TiPd₆Hg in P4/mmm by DFT (r2SCAN) => states at the Fermi level per eV per atom of its element (Ti 3d) 0.64, states at the Fermi level per eV per atom of its element (Pd 4d) 0.66, states at the Fermi level per eV per atom of its element (Hg 5d) 0.047
Ca₂Pt₂ZnAl(010) slab in Ibam, Ca-terminated, with Pt beneath by DFT (r2SCAN) => surface energy 0.60 J/m2
CoPtCu₅ in R3m, under biaxial strain of -1.2% in the (0001) plane by DFT (PBEsol) => density of states within about 0.2 eV of the Fermi level 0.506 states/eV per atom, spin polarisation near the Fermi level -35.06 %, largest spin moment on one atom 1.596 μB, energy relative to the unstrained cell 4.611 meV/atom, mean in-plane stress, positive in tension -5.285 GPa
amorphous AlSiON (33 at.% Al, 10.4 at.% Si, 29.5 at.% O and 27.2 at.% N) by r2SCAN+rVV10 (remark: a learned potential made the glass) => electronic dielectric constant 3.46, static dielectric constant 9.06
Co₄Zn in I4/m by DFT (r2SCAN) => nearest neighbours (Co–Co) 2.46 Å, nearest neighbours (Co–Zn) 2.52 Å
BiInS₃ in Pnma by r2SCAN shifted to the HSE06 gap + spin-orbit coupling => refractive index at 589 nm (along a) 3.41, refractive index at 589 nm (along b) 3.65, refractive index at 589 nm (along c) 3.86
MgPt5Al2 in I4/mmm, (100) surface, 8.0 Å film by DFT (r2SCAN) => work function 4.67 eV
Ag₂TiTeO₆ in R3 by r2SCAN + spin-orbit coupling (remark: The undoped crystal's own electrons and holes change the coefficient by 10 μV/K or more up to 10¹⁸ per cm³ at 900 K, and the second set's often at heavier doping and lower temperature too. Those values hang on the gap, and on giving electrons and holes the same relaxation time. r2SCAN usually makes a gap too narrow. HSE06 gives these bands a gap of 2.41 eV) => undoped Seebeck coefficient (900 K) -580 μV/K
DyNiGe₂ in Cmcm by DFT (r2SCAN) => plasma frequency 4.56 eV, rms Fermi velocity 5.89 ×10⁵ m/s, resistivity times mean free path 15.2 ×10⁻¹⁶ Ω m², lowest plasma frequency 3.54 eV, highest plasma frequency 5.07 eV, resistivity times mean free path along best axis 12.8 ×10⁻¹⁶ Ω m²
CuSnCl3 in Pm by DFT (PBEsol) => volume 26.6 Å³/atom
Ti₂Ni₂AlBi in I4̄2d by r2SCAN shifted to the HSE06 gap => refractive index at 589 nm (across c) 4.77, refractive index at 589 nm (along c) 4.17
Ba₂Cu₃O₆ in P2/m by DFT (r2SCAN) => elastic constant (C46) -0.6 GPa
Ca₅Ag₂Bi₅ in C2/m by r2SCAN+rVV10 => states at the Fermi level 0.28 per eV per atom
Al₃SbO₇ in R3m by G0W0+BSE => binding energy of the lowest direct exciton 1.210 eV, energy of the lowest bright exciton 4.217 eV, refractive index at 589 nm with excitons 1.784
FrH₂AsO₄ in Fdd2 by DFT (r2SCAN) => field gradient Vzz (Fr) 10.6 ×10²¹ V/m², field gradient's asymmetry (Fr) 0.90, field gradient Vzz (H) 2.07 ×10²¹ V/m², field gradient's asymmetry (H) 0.13, quadrupole coupling size (H) 0.143 MHz, highest NQR line (H) 0.112 MHz
Fe₂NiPt in I4̄m2 by DFT (r2SCAN) => formation energy -0.20 eV/atom
tetragonal AgI in P4/nmm by r2SCAN+rVV10 shifted to the HSE06 gap => calculated onset above band gap 0.04 eV, onset of direct absorption at 10 per μm 3.76 eV, direct absorption at 589 nm 0.00 per μm, efficiency of an ideal solar cell 0.5 μm thick by direct absorption 13.1 %
β-Cu₂P₂O₇ in C2/m by DFT (r2SCAN) => volume 11.0 Å³/atom [observed: volume 10.91 Å³/atom (diffraction)]
Zn₂CdO₃ in Cmc2₁ by DFT (r2SCAN) => density 6.100 g/cm³, mean distance to the nearest neighbour 2.010 Å, lattice constant a 10.14 Å, lattice constant b 5.851 Å, lattice constant c 5.342 Å, mean distance from the O site to its 4 nearest neighbours 2.056 Å
YPt₅Si in P4/mmm by DFT (r2SCAN) => states at Fermi level with spin-orbit coupling 0.25 per eV per atom, cohesive energy with spin-orbit coupling 5.86 eV/atom
RbAgZnSe2 in Cmme by r2SCAN+rVV10 => electrons per atom (filled shells, Rb 4p) 6.0, band centre from the valence band top (filled shells, Rb 4p) -11.24 eV, electrons per atom (filled shells, Ag 4d) 9.8, band centre from the valence band top (filled shells, Ag 4d) -3.71 eV, electrons per atom (filled shells, Zn 3d) 10, band centre from the valence band top (filled shells, Zn 3d) -6.59 eV
hexagonal WSi₂, uniaxial strain ε = -1% along [11̄00] by DFT (r2SCAN) => lattice constant a 4.546 Å, lattice constant c 6.629 Å, density 10.02 g/cm³, mean distance to the nearest neighbour 2.564 Å, shortest distance from Si to its first shell of neighbours 2.556 Å, longest distance from Si to its first shell of neighbours 2.665 Å [observed: unstrained WSi2 (CrSi2 type (C40), P6222): density 10.12 g/cm³ (X-ray density); unstrained WSi2 (CrSi2 type, hexagonal, P6222): a = 4.614, c = 6.414 Å (300 K)]
La₃RuPt in Pnma by DFT (r2SCAN) => states at the Fermi level per eV per atom of its element (La 5d) 0.71, states at the Fermi level per eV per atom of its element (La 4f) 0.068, states at the Fermi level per eV per atom of its element (Ru 4d) 0.31, states at the Fermi level per eV per atom of its element (Pt 5d) 0.14
Sr₂PtZn₃Ge₄ in P4̄m2 by DFT (r2SCAN) => nearest neighbours (Zn–Ge) 2.51 Å, nearest neighbours (Pt–Ge) 2.56 Å, nearest neighbours (Sr–Zn) 3.35 Å
wurtzite BeO, interstitial fluorine (Fᵢ) diffusion, 1+ charge state by RPA+ on r2SCAN's orbitals (remark: At the highest saddle the closed shell isn't the lowest electronic state; this method missed its lab check) => migration barrier (in all three dimensions) 2.56 eV
BiSc₂WO₈ in Cmmm by DFT (r2SCAN) (remark: has imaginary modes; may be too low, without LO-TO splitting) => highest phonon frequency 840 cm-1
Bi₂ZnO₄ in C2/m by DFT (r2SCAN) => electrons per atom (filled shells, Bi 6s) 1.7, band centre from the valence band top (filled shells, Bi 6s) -8.62 eV, electrons per atom (filled shells, Bi 6p) 1.5, band centre from the valence band top (filled shells, Bi 6p) -3.60 eV, electrons per atom (filled shells, Zn 3d) 9.9, band centre from the valence band top (filled shells, Zn 3d) -4.92 eV
In₂VTe₄ in P3̄m1 by r2SCAN+rVV10 => barrier to sliding 1.63 meV/Å²
FrCrF6 in C2/m by r2SCAN+U => electron effective mass 24.00 m_e
Sr₄Ag₂O in I4/mmm by DFT (r2SCAN) => reflectance (450 nm) 10 %, reflectance (550 nm) 55 %, reflectance (633 nm) 62 %, reflectance (650 nm) 63 %
cubic MnZrF₆ in Fm3̄m, under biaxial strain of -0.5% in the (001) plane by DFT (PBEsol) (remark: without LO-TO splitting) => highest zone-center phonon 635 cm-1
Y₃BiS₆ in R3̄ by r2SCAN+rVV10 => highest phonon frequency 346 cm-1, highest longitudinal phonon frequency at gamma 346 cm-1, mean phonon frequency 184 cm-1, Debye temperature of the mean phonon frequency 353 K, widest phonon gap 0 cm-1, zero point energy 34.2 meV/atom